* NiCl (Fm-3m): r2SCAN cell volume per atom 15.1 Å^3/atom
* AuGa2Bi (P-3m1): PBE cell volume per atom 23.9 Å^3/atom
* orthorhombic ordered Ta$_{0.25}$Nb$_{0.75}$As$_{0.5}$P$_{0.5}$ (No. 25): PET-MAD-S 1.6 (machine-learned potential) cell volume per atom 16.7 Å^3/atom
* LaIrGe (Pnma), no spin: r2SCAN cell volume per atom 20.4 Å^3/atom
* vacancy-ordered double perovskite K2PdCl6 (Fm-3m): r2SCAN cell volume per atom 25.8 Å^3/atom [experiment: volume = 24.86 Å³/atom (diffraction)]
* Hf(SeO3)2 (P-3): PBE cell volume per atom 19.1 Å^3/atom
* Ni3CdZn2 (P4/mmm): r2SCAN cell volume per atom 12.6 Å^3/atom
* rhombohedral LaAgO$_{2}$ (No. 166): r2SCAN cell volume per atom 15.7 Å^3/atom